First-principles data

Calculations on Li3SmSb2 (space group P-3m1) with DFT-r2SCAN yield a per-axis rms displacement of Li atoms from equilibrium at 0 K of 0.096 angstrom, a per-axis rms displacement of Sm atoms from equilibrium at 0 K of 0.037 angstrom and a per-axis rms displacement of Sb atoms from equilibrium at 0 K of 0.039 angstrom.

With DFT-r2SCAN, we obtain for nickeline (nickel arsenide) (space group P63/mmc, hexagonal) a maximum ρλ over the transport axes of 8.87 ×10⁻¹⁶ Ω m².

Calculations on trigonal KIrS2 (space group P-3m1, trigonal) with PBEsol0 yield a calculated bandgap of 3.07 eV.

Calculations on rhombohedral TlScSe2 (space group R-3m, rhombohedral) with r²SCAN with spin–orbit coupling (remark: The undoped crystal's own electrons and holes change the coefficient by 10 μV/K or more up to 10¹⁸ per cm³ at 900 K, and the second set's often at heavier doping and lower temperature too. Those values hang on the gap, and on giving electrons and holes the same relaxation time. r2SCAN usually makes a gap too narrow. HSE06 gives these bands a gap of 0.88 eV) yield an intrinsic thermopower at 600 K of 385 μV K⁻¹ and an intrinsic thermopower at 900 K of 251 μV K⁻¹.

Calculations on Y3SiS2 (space group Immm) with DFT-r2SCAN yield a net magnetic moment μ of 0.00 Bohr magnetons per atom.

With DFT-r2SCAN, we obtain for i-MAX Zr2Cr4Al3C3 a maximum ρλ over the transport axes of 59.8 ×10⁻¹⁶ Ω m².

Calculations on the (114) surface of In5Bi3 (space group I4/mcm) with r²SCAN+rVV10 yield a work function of 4.23 eV.

With HSE06+D3(BJ), we obtain for trigonal Hf4TiSSe9 (space group P3m1, trigonal) a formation energy per atom of -1.49 eV per atom.

Calculations on rhombohedral AgTi3S6 (space group R-3, rhombohedral) with DFT-r2SCAN yield a mean net atomic charge of Ag from Bader analysis of 0.58 e, a mean net atomic charge of Ti from Bader analysis of 1.81 e and a mean net atomic charge of S from Bader analysis of -1.00 e.

Calculations on holes in MgZn4Te5 (space group P3m1) with r²SCAN with spin–orbit coupling yield a thermoelectric power at 600 K and a carrier density of 1e+18 cm⁻³ of 510 μV K⁻¹, a thermoelectric power at 600 K and a carrier density of 1e+19 cm⁻³ of 321 μV K⁻¹, a thermoelectric power at 600 K and a carrier density of 1e+20 cm⁻³ of 169 μV K⁻¹ and a thermoelectric power at 600 K and a carrier density of 1e+21 cm⁻³ of 55 μV K⁻¹.

With DFT-r2SCAN, we obtain for Ti6VBi (space group Amm2) a normalized volume derivative of the magnetic moment, (V/M)(dM/dV) of 1.83 and an incompressibility K of 102 GPa.

With DFT-HSE06, we obtain for orthorhombic Mg2Zn2S3Te (space group Amm2, orthorhombic) (1 GPa) a calculated lowest direct bandgap of 2.022 eV.

With rVV10, we obtain for a Bi-for-Nb substitution (next to 3 S and 3 Se) in trigonal Nb2Sn2S7Se (space group P3m1, trigonal) (substituted fraction x = 1/6) a DOS within ~0.4 eV of EF of 0.404 states/eV per atom.

With DFT-r2SCAN, we obtain for tetragonal Sc2HfIr5B2 (space group P4/mbm, tetragonal) a ħω_p (intraband, unscreened) of 3.62 eV, a smallest principal Drude plasma energy ħω_p of 0.95 eV, a lowest plasmon energy of 17.14 eV, a solar absorptivity of the opaque material of 47 %, a T_vis of a 10 nm film of 23 % and a spectral width of the indefinite-permittivity range of 0.58 eV.

With r²SCAN+rVV10 with HSE06 band edges, we obtain for a F-for-Te substitution in monoclinic Ag2Ga2Te3Se (space group C2, monoclinic) (Wyckoff site 2a, x = 0, y = 0.71, z = 0) a zero-phonon line energy E_ZPL for capture of an electron by the defect with charge 0 of 0.85 eV, a relaxation energy for electron capture in charge state 0 of 0.93 eV, an average vibrational quantum for electron capture by a centre of charge 0 of 18 meV, a lower bound on the HR factor for electron capture at charge 0 of 51.8 and a configuration-coordinate crossing-point barrier for electron capture by the 0 charge state of 0.00 eV.

Calculations on tetragonal Ti2VPt (space group P42/mmc, tetragonal) with DFT-r2SCAN yield a mean Bader atomic volume of titanium of 11.1 Å^3, a mean Bader atomic volume of vanadium of 12.4 Å^3 and a mean Bader atomic volume of platinum of 25.7 Å^3.

Calculations on rhombohedral ZrTi2Se6 (space group R-3, rhombohedral) with r²SCAN+D3(BJ)-ATM yield a calculated bandgap of 0.00 eV.

Calculations on tetragonal Ti3RuCoCu (space group I4/mmm, tetragonal) (I4/mmm chemical order, 80% hetero-pairs) with MACE-MPA-0 (machine-learned potential) yield a total energy with respect to the P4mm-ordered phase of 9.081 meV atom⁻¹.

Calculations on monoclinic KAsS3 (space group P21, monoclinic) with r²SCAN+rVV10 yield a distance to the convex hull of 0.0 meV atom⁻¹, a crystal binding energy relative to isolated atoms of 3.27 eV per atom and a density of 2.69 g/cm³.

In the lab, unstrained Ge3N4 (Fd-3m) shows a refractive index of 2.4 (Brillouin scattering combined with laser ultrasonics). With DFT-r2SCAN, we obtain for Ge3N4 (space group P31c) (+2.4% uniaxial strain along [11-20]) a frequency of the lowest Γ-point optical mode (negative values denote imaginary frequencies) of 118.0 1/cm, a mean electronic dielectric constant ε∞ of 4.834 and a static refractive index n(0) averaged over directions of 2.199.

Calculations on tetragonal CeEuCo4Si4 (space group P4/mmm, tetragonal) with DFT-r2SCAN yield a Ce 5d orbital occupancy per atom of 2.5, a DOS-weighted average of E − EF over occupied Ce 5d states of -2.98 eV, a Ce 4f orbital occupancy per atom of 1.0, a DOS-weighted average of E − EF over occupied Ce 4f states of -0.71 eV, a Eu 5d orbital occupancy per atom of 2.1 and a DOS-weighted average of E − EF over occupied Eu 5d states of -3.35 eV.

With DFT-r2SCAN, we obtain for orthorhombic CuZnPdO4 (space group Imma, orthorhombic) a per-axis rms displacement of Cu atoms from equilibrium at 0 K of 0.040 angstrom, a per-axis rms displacement of Zn atoms from equilibrium at 0 K of 0.041 angstrom, a per-axis rms displacement of Pd atoms from equilibrium at 0 K of 0.029 angstrom and a per-axis rms displacement of O atoms from equilibrium at 0 K of 0.052 angstrom.

Calculations on orthorhombic CsK2RhCl6 (space group Pmmn, orthorhombic) with r²SCAN+rVV10 yield a mean Bader atomic volume of cesium of 37.5 Å^3, a mean Bader atomic volume of potassium of 21.5 Å^3, a mean Bader atomic volume of rhodium of 13.1 Å^3 and a mean Bader atomic volume of chlorine of 30.7 Å^3.

With DFT-HSE06, we obtain for the (0 0 1) facet of monoclinic lutetium pyrosilicate (space group P21/c, monoclinic) (top layer a half-occupied layer of O, then Si, O, Lu, O, O, O, Lu, O, Si and 2 O, from the bulk band edges) a surface IP of 8.45 eV.

Calculations on orthorhombic Cs2AsNO6 (space group Pmm2, orthorhombic) with DFT-PBEsol yield a mean electronic dielectric constant ε∞ of 2.720 and a static refractive index n(0) averaged over directions of 1.649.

Calculations on Pd2CuAg5 (space group Pbam) with DFT-r2SCAN yield a volume of 15.9 Å³ per atom.

As measured, Cu3Au (Pm-3m) has a C11 of 190.7 GPa (fcc, single crystal, ordered) and a C12 of 135 GPa (L1_2, single crystal, 298 K). As measured, Cu3Au (fcc, Fm-3m) has a Young's modulus of 114.74 GPa (polycrystal). Calculations on L12 Cu3Au with HSE06+D3 yield a rigidity modulus μ of the isotropic aggregate of 57.0 GPa, an E_iso of 154 GPa, a polycrystalline Poisson's ratio ν of 0.348, an elastic stiffness constant C11 of 205 GPa, an elastic stiffness constant C12 of 149 GPa and an elastic stiffness constant C13 of 149 GPa.

Calculations on monoclinic BeV2O6 (space group C2/c, monoclinic) with DFT-r2SCAN yield a b-axis hole effective mass of 3.1 m_e, an effective mass of holes in a direction inclined at 24° to [101] of 4.8 m_e and an effective mass of holes in a direction inclined at 15° to [10−1] of 18 m_e.

With r²SCAN+rVV10, we obtain for amorphous Ge0.18As0.4Se0.42 (remark: a learned potential made the glass) a density of 4.49 g/cm³.

With r²SCAN+rVV10 with HSE06 band edges, we obtain for Ta2O5(100) covered by Ni(111) an n-SBH of 1.02 eV.

With DFT-r2SCAN, we obtain for orthorhombic Fe5RhAl6 (space group Cmmm, orthorhombic) a mean net atomic charge of Fe from Bader analysis of -1.37 e, a mean net atomic charge of Rh from Bader analysis of -2.85 e and a mean net atomic charge of Al from Bader analysis of 1.62 e.

With DFT-r2SCAN, we obtain for orthorhombic ErIrGe (space group Pnma, orthorhombic) a real part of the dielectric constant at a wavelength of 633 nm of 6.1 and a dielectric loss factor ε″ at 633 nm wavelength of 13.